Simulation summary

Crystal  Space group  Theory  Result  observed
α-Sn  Fd-3m, no. 227  DFT (r2SCAN)  Cp at 300 K 24.2 J/(mol K); specific heat c at T = 300 K 0.204 J/g·K  heat capacity = 6.16 cal/(mol K) (α (grey tin))
α-Ti  P63/mmc  DFT (r2SCAN)  Cp at 300 K 24.1 J/(mol K); specific heat c at T = 300 K 0.503 J/g·K; molar electronic heat capacity C_e 0.7 J/(mol K)  heat capacity = 25 J/(mol K) (hcp, 300 K)
tetragonal barium chromium arsenide BaCr2As2  I4/mmm, no. 139  DFT (r2SCAN)  Cp at 300 K 123.0 J/(mol K); specific heat c at T = 300 K 0.314 J/g·K; molar electronic heat capacity C_e 2.0 J/(mol K)  -
orthorhombic V3SiC  Cmcm, no. 63  DFT (r2SCAN)  Cp at 300 K 100.5 J/(mol K); specific heat c at T = 300 K 0.520 J/g·K; molar electronic heat capacity C_e 2.0 J/(mol K)  -
tetragonal YNi2B2C  I4/mmm, no. 139  DFT (r2SCAN)  Cp at 300 K 116.4 J/(mol K); specific heat c at T = 300 K 0.486 J/g·K; molar electronic heat capacity C_e 1.8 J/(mol K)  -
LaCrGe3  P63/mmc  DFT (r2SCAN)  Cp at 300 K 122.5 J/(mol K); specific heat c at T = 300 K 0.300 J/g·K; molar electronic heat capacity C_e 1.0 J/(mol K)  -
B2 IrAl  -  DFT (r2SCAN)  Cp at 300 K 45.4 J/(mol K); specific heat c at T = 300 K 0.207 J/g·K; molar electronic heat capacity C_e 0.4 J/(mol K)  -
rhombohedral strontium calcium iridium oxide Sr3CaIrO6  R-3c, no. 167  DFT (r2SCAN)  Cp at 300 K 239 J/(mol K); specific heat c at T = 300 K 0.405 J/g·K; molar electronic heat capacity C_e 3 J/(mol K)  -
orthorhombic vanadium phosphide V2P  Pnma, no. 62  DFT (r2SCAN)  Cp at 300 K 66.3 J/(mol K); specific heat c at T = 300 K 0.499 J/g·K; molar electronic heat capacity C_e 1.5 J/(mol K)  -
tetragonal Fe5SiB2  I4/mcm, no. 140  DFT (r2SCAN)  Cp at 300 K 166.4 J/(mol K); specific heat c at T = 300 K 0.506 J/g·K; molar electronic heat capacity C_e 3.2 J/(mol K)  -
orthorhombic zirconium germanide ZrGe  Pnma, no. 62  DFT (r2SCAN)  Cp at 300 K 47.8 J/(mol K); specific heat c at T = 300 K 0.292 J/g·K; molar electronic heat capacity C_e 0.4 J/(mol K)  -
2H-NbSe2  -  r²SCAN+rVV10  Cp at 300 K 71.1 J/(mol K); specific heat c at T = 300 K 0.284 J/g·K; molar electronic heat capacity C_e 0.6 J/(mol K)  heat capacity = 73.52 J/(mol K) (298.15 K)
YSn2  Cmcm  DFT (r2SCAN)  Cp at 300 K 75.3 J/(mol K); specific heat c at T = 300 K 0.231 J/g·K; molar electronic heat capacity C_e 0.9 J/(mol K)  -
Pt  Fm-3m  DFT (r2SCAN)  Cp at 300 K 26.1 J/(mol K); specific heat c at T = 300 K 0.134 J/g·K; molar electronic heat capacity C_e 1.2 J/(mol K)  heat capacity = 25.9 J/(mol K) (298.15 K, evaluated compilation)
TaRu7  P-6m2  DFT (r2SCAN)  Cp at 300 K 195.2 J/(mol K); specific heat c at T = 300 K 0.220 J/g·K; molar electronic heat capacity C_e 5.6 J/(mol K)  -
cubic titanium rhodium boride Ti2Rh6B  Fm-3m, no. 225  DFT (r2SCAN)  Cp at 300 K 206.1 J/(mol K); specific heat c at T = 300 K 0.285 J/g·K; molar electronic heat capacity C_e 3.6 J/(mol K)  -